DFT results

According to r2SCAN, Nd$_6$O$_{25}$Ti$_8$ (space group P-1) has an energy of formation of -3.5 eV per atom. At the r2SCAN+rVV10 level, Na2VO2N (space group Pna21) shows a net moment of 0.0 μB per atom. According to LDA, CaZn2P2 (space group P-3m1) has a volume of 18 Å³ per atom. Measurements on it find a volume of 19.31 Å³/atom (diffraction). According to PBE, K2HgO2 (space group I4/mmm) has a density of 4.59 g/cm³, an energy above competing phases of -248 meV/atom and a cohesive energy of 2.72 eV/atom. At the r2SCAN level, Al$_2$Ir$_2$PPt$_3$ (space group P-42m) shows a spin polarisation of the current, negative for the minority spin of 0.0 %, a lowest plasma frequency of any direction of 2.17 eV, a highest plasma frequency of any direction of 2.53 eV, a resistivity times mean free path of 25.9 10⁻¹⁶ Ω m², a resistivity times mean free path, along the best axis of 24.6 10⁻¹⁶ Ω m² and a resistivity times mean free path, along the worst axis of 28.9 10⁻¹⁶ Ω m². According to r2SCAN, GePt$_2$Sc (space group Cmcm) has a net moment of 0.0 μB per atom. At the r2SCAN+rVV10 level, F$_2$PY$_2$ (space group R-3m) shows a net moment of 0.0 μB per atom. According to r2SCAN, AlF$_6$LiPd (space group P-31c) has a density of 4.32 g/cm³, an energy above competing phases of -1 meV/atom and a cohesive energy of 4.52 eV/atom. At the rev-vdW-DF2 level, a two-dimensional crystal of ordered FeS$_{0.5}$Se$_{0.5}$ (space group P4mm) (3-layer-thick film) (remark: doubtful) shows a cleavage energy of 0.4 J/m². According to phonons alone in r2SCAN, at 300 K, AlGe$_3$Sr$_4$ (space group Pmm2) has a mean free path of electrons at 300 K in r2SCAN of 10.6 nm. At the PBE level, HgPb$_3$Pt$_2$ (space group P-6m2) shows a volume of 26 Å³ per atom. At the HSE06 level, LaNaNbO$_6$Sc (space group C2/m) shows a theoretical least direct gap of 4.72 eV. According to Boltzmann equation in PET-MAD, on a structure that the potential relaxed and DFT didn't, Na$_2$PSe$_3$ (space group C2/m) (temperature: 300) has a mean lattice thermal conductivity at 300 K by the Boltzmann equation in a learned potential of 0.80 W/(m K), a lattice thermal conductivity in its best direction at 300 K by the Boltzmann equation in a learned potential of 0.98 W/(m K), a lattice thermal conductivity in its worst direction at 300 K by the Boltzmann equation in a learned potential of 0.58 W/(m K), a ratio of the best direction's lattice thermal conductivity to the worst's at 300 K by the Boltzmann equation in a learned potential of 1.69, a mean lattice thermal conductivity with one isotope of each element at 300 K by the Boltzmann equation in a learned potential of 0.80 W/(m K) and a mean width of the phonons, as a share of their frequency, at 300 K by the Boltzmann equation in a learned potential of 4.5 %. At the r2SCAN+rVV10 level, Sb$_2$Se$_3$Sn$_2$Te$_2$ (space group P-3m1) shows a net moment of 0.0 μB per atom. At the r2SCAN+rVV10, averaged at 300 K level, Cu$_3$GaI$_2$Te$_2$ (space group P-4m2) shows a mean hole mass of 0.62 mₑ. According to LDA, TiRh3 (space group Pm-3m) has an energy of formation of -0.6 eV per atom.